Computed values

| formula | symmetry | case | method | remark | computed band gap [eV] | lab value |
|---|---|---|---|---|---|---|
| SnGeO3 | R-3 | sheet, 2 layers | HISS | - | 3.5 | - |
| Rb3KIn4Bi4H4 | R3m | on the lattice of Rb3KIn4Sb4H4 | DFT-PBEsol | - | 0.2 | - |
| Cd2Zn2SeTe3 | Cm | on the lattice of Mg2Zn2SeTe3 | DFT-HSE06 | - | 1.6 | - |
| ordered Hf0.75Ti0.25O2 | Immm | at the lattice parameters of Hf3SiO8 | DD-r2SCANH | - | 5.1 | - |
| lithium lead technetium chloride Li2PbTcCl8 | P-1 | - | DFT-HSE06 | - | 2.6 | - |
| Ba2Sr2Ag4Sb3As | Cm | - | AM05 | - | 0.0 | - |
| Al5As3Se3 | Pmm2 | - | DFT-HSE06 | - | 2.1 | - |
| Pd9In2Bi | P4/mmm | - | DFT-r2SCAN | - | 0.0 | - |
| Mg2GeO4 | Fd-3m | - | DFT-HSE06 | - | 5.3 | Mg2GeO4 (spinel, Fd-3m): optical gap 5.1 eV (film, spectroscopic ellipsometry) |
| β-cristobalite SiO2 | I-42d | +2% uniaxial deformation along [110] | mBEEF | - | 6.3 | unstrained SiO2 (hexagonal, P3121): band gap 8.9 eV (direct) |
| LiYRuH6 | F-43m | - | DFT-HSE06 | - | 4.0 | - |
| SeF6 | Im-3m | at 6 gigapascals | GW (G0W0@PBE) | - | 9.2 | - |
| Mg-Al-Sn compound Mg5AlSn4 | P4/mmm | - | DFT-r2SCAN | - | 0.0 | - |
| Cr2Ge2O7 | C2/m | - | DFT-HSE06 | - | 4.3 | - |
| lead manganese tin bromide Pb2MnSnBr8 | P2/m | - | DFT-HSE06 | - | 3.0 | - |
| Sr2GaPO6 | I4/m | at the lattice parameters of Sr2GaSbO6 | DFT-HSE06 | - | 1.8 | - |
| sodium neptunium sulfide NaNpS2 | I41/amd | - | DFT-HSE06 | - | 1.2 | - |
| Ag2AlInSeS3 | P1 | - | TPSSh | - | 1.8 | - |
| Mg2GaSbN4 | Pmn21 | - | DFT-r2SCAN | - | 1.9 | - |
| rubidium iron rhodium arsenide RbFeRhAs2 | I-4m2 | - | DFT-HSE06 | - | 0.0 | - |
| lutetium carbide LuC2 | C2/c | at the lattice parameters of GdC2 | DFT-r2SCAN | - | 0.0 | unstrained LuC2 (I4/mmm): band gap 0 eV (a metal, no gap) |
| neodymium yttrium bromide NdYBr5 | P21/m | - | DFT-HSE06 | 4f levels left out | 0.9 | - |
| ordered Cd0.75Zn0.25O | P-43m | (110) plane strained biaxially by +1% | DFT-HSE06 | - | 1.2 | unstrained Cd0.75Zn0.25O (alloy, Fm-3m): optical gap 2.8 eV |
| rubidium nickel oxide Rb3NiO2 | P42/mnm | - | DFT-HSE06 | - | 2.5 | - |
| Au2Bi2O2SSe | P4mm | on the lattice of Ag2Bi2O2SSe | rVV10 | - | 0.0 | - |
| zinc platinum arsenide ZnPtAs | F-43m | - | HSE03+SOC | - | 0.0 | - |
| potassium yttrium vanadium chloride KYVCl6 | P-31c | - | DFT-HSE06 | - | 4.2 | - |
| Tl3Nd2YTe6 | C2/m | - | DFT-HSE06 | 4f levels left out | 0.9 | - |
| yttrium magnesium oxide Y2MgO4 | Fd-3m | - | DFT-r2SCAN | - | 4.5 | - |
| ordered Ta0.5Nb0.5Cr2 | I-4m2 | - | DFT (LDA) | - | 0.0 | - |
| lanthanum tantalum platinum silicide La2TaPt4Si3 | P-4m2 | at the lattice parameters of Ca2TaPt4Si3 | r2SCAN+SOC | - | 0.0 | - |
| ordered ZrS0.2Se1.8 | P3m1 | at 1.5 gigapascals | DFT (LDA) | doubtful: the gap is so narrow that the bands may be crossed or inverted | 0.1 | - |